Calculated properties

cubic SnBaO3 [Pm-3m, cubic], at 5 GPa by GGA-PBEsol → lattice constant a 4.086 Å, density 7.399 g/cm³, mean distance to the nearest neighbour 2.212 Å, shortest distance from O to its first shell of neighbours 2.043 Å, longest distance from O to its first shell of neighbours 2.043 Å, change in volume -2.985 %; vs experimental value: SnBaO3 (Pm-3m) at ambient pressure: density = 7.238 g/cm³; SnBaO3 (cubic perovskite, Pm-3m) at ambient pressure: a = 4.116 Å
Pt2Si [I4/mmm] by GGA-PBEsol → lattice constant a 3.929 Å, lattice constant c 5.943 Å, density 15.14 g/cm³, mean distance to the nearest neighbour 2.463 Å, shortest distance from Si to its first shell of neighbours 2.463 Å, longest distance from Si to its first shell of neighbours 2.463 Å; vs experimental value: a = 3.93, c = 5.91 Å (tetragonal), density = 15.196 g/cm³ (α, ZrH2 type, at 34 at.% Si, X-ray density)
rutile MgF2 [P42/mnm], +1% uniaxial strain along [001] by GGA-PBEsol → lattice constant a 4.628 Å, lattice constant c 3.095 Å, density 3.122 g/cm³, mean distance to the nearest neighbour 1.988 Å, shortest distance from F to its first shell of neighbours 1.988 Å, longest distance from F to its first shell of neighbours 2.011 Å; vs experimental value: unstrained MgF2 (sellaite, P42/mnm): density = 3.148 g/cm³; unstrained MgF2 (sellaite, rutile type, P42/mnm): a = 4.621, c = 3.05 Å (291 K, X-ray diffraction)
Al2Ga3InP2As4 [P1, triclinic] by GGA-PBEsol → lattice constant a 6.927 Å, lattice constant b 8.013 Å, lattice constant c 10.59 Å